formula & symmetry & functional & result & experiment \\
\hline
hexagonal YHg$_{3}$ & P6$_{3}$/mmc, #194 & r2SCAN & EPC constant λ 0.60; percentage of the electron-phonon coupling constant λ from the three lowest branches 24 %; T$_{c}$ 1.1 K; anisotropic T$_{c}$ 1.1 K; Tc (McMillan) 1.2 K; critical temperature T$_{c}$ estimated with the Allen–Dynes equation 1.2 K & superconducting temperature 1 K (give or take 0.1, from the specific heat, on single crystals) \\
orthorhombic NbMo$_{5}$ & Cmmm, #65 & r2SCAN & EPC constant λ 0.31; percentage of the electron-phonon coupling constant λ from the three lowest branches 17 %; T$_{c}$ 0.00 K; anisotropic T$_{c}$ 0.00 K; renormalized Sommerfeld coefficient γ$_{0}$(1 + λ$_{ep}$) 9.1 mJ/(K² mol of formula units); Fermi-level density of states g(E$_{F}$) summed over spin 0.49 per eV per atom & - \\
orthorhombic Sc$_{2}$RhCuGa$_{4}$ & Amm2, #38 & r2SCAN & EPC constant λ 0.35; percentage of the electron-phonon coupling constant λ from the three lowest branches 28 %; T$_{c}$ 0.00 K; anisotropic T$_{c}$ 0.00 K; renormalized Sommerfeld coefficient γ$_{0}$(1 + λ$_{ep}$) 9.7 mJ/(K² mol of formula units); Fermi-level density of states g(E$_{F}$) summed over spin 0.38 per eV per atom & - \\
trigonal YMgAlGe$_{2}$ & P3m1, #156 & r2SCAN & EPC constant λ 0.18; percentage of the electron-phonon coupling constant λ from the three lowest branches 19 %; T$_{c}$ 0.00 K; anisotropic T$_{c}$ 0.00 K; renormalized Sommerfeld coefficient γ$_{0}$(1 + λ$_{ep}$) 2.3 mJ/(K² mol of formula units); Fermi-level density of states g(E$_{F}$) summed over spin 0.16 per eV per atom & - \\
B2 YAu & - & r2SCAN & EPC constant λ 0.60; percentage of the electron-phonon coupling constant λ from the three lowest branches 78 %; T$_{c}$ 0.90 K; anisotropic T$_{c}$ 1.1 K; Tc (McMillan) 1.0 K; critical temperature T$_{c}$ estimated with the Allen–Dynes equation 1.1 K & - \\
L10 PtZn & - & PBEsol + spin-orbit coupling & EPC constant λ 0.15; percentage of the electron-phonon coupling constant λ from the three lowest branches 78 %; T$_{c}$ 0.00 K; anisotropic T$_{c}$ 0.00 K; renormalized Sommerfeld coefficient γ$_{0}$(1 + λ$_{ep}$) 1.2 mJ/(K² mol of formula units); Fermi-level density of states g(E$_{F}$) summed over spin 0.22 per eV per atom & - \\
orthorhombic LaRu$_{2}$B$_{2}$ & Fddd, #70 & r2SCAN & EPC constant λ 0.40; percentage of the electron-phonon coupling constant λ from the three lowest branches 21 %; T$_{c}$ 0.31 K; anisotropic T$_{c}$ 0.41 K; Tc (McMillan) 0.40 K; critical temperature T$_{c}$ estimated with the Allen–Dynes equation 0.40 K & - \\
monoclinic WMo$_{3}$ & P2/m, #10 & PBEsol + spin-orbit coupling & EPC constant λ 0.38; percentage of the electron-phonon coupling constant λ from the three lowest branches 25 %; T$_{c}$ 0.26 K; anisotropic T$_{c}$ 0.35 K; Tc (McMillan) 0.29 K; critical temperature T$_{c}$ estimated with the Allen–Dynes equation 0.29 K & - \\
monoclinic NbB$_{3}$ & C2/c, #15 & PBEsol & EPC constant λ 0.40; percentage of the electron-phonon coupling constant λ from the three lowest branches 17 %; T$_{c}$ 0.73 K; anisotropic T$_{c}$ 0.79 K; Tc (McMillan) 0.87 K; critical temperature T$_{c}$ estimated with the Allen–Dynes equation 0.88 K & - \\
CrB-type ThRu & - & r2SCAN & EPC constant λ 0.46; percentage of the electron-phonon coupling constant λ from the three lowest branches 44 %; T$_{c}$ 0.40 K; anisotropic T$_{c}$ 0.49 K; Tc (McMillan) 0.49 K; critical temperature T$_{c}$ estimated with the Allen–Dynes equation 0.49 K & - \\
tetragonal SrCu$_{2}$Si$_{2}$ & I4/mmm, #139 & r2SCAN & EPC constant λ 0.30; percentage of the electron-phonon coupling constant λ from the three lowest branches 32 %; T$_{c}$ 0.00 K; anisotropic T$_{c}$ 0.00 K; renormalized Sommerfeld coefficient γ$_{0}$(1 + λ$_{ep}$) 4.7 mJ/(K² mol of formula units); Fermi-level density of states g(E$_{F}$) summed over spin 0.31 per eV per atom & - \\
cubic VW$_{2}$Mo & F-43m, #216 & PBEsol + spin-orbit coupling & EPC constant λ 0.21; percentage of the electron-phonon coupling constant λ from the three lowest branches 27 %; T$_{c}$ 0.00 K; anisotropic T$_{c}$ 0.00 K; renormalized Sommerfeld coefficient γ$_{0}$(1 + λ$_{ep}$) 5.1 mJ/(K² mol of formula units); Fermi-level density of states g(E$_{F}$) summed over spin 0.45 per eV per atom & - \\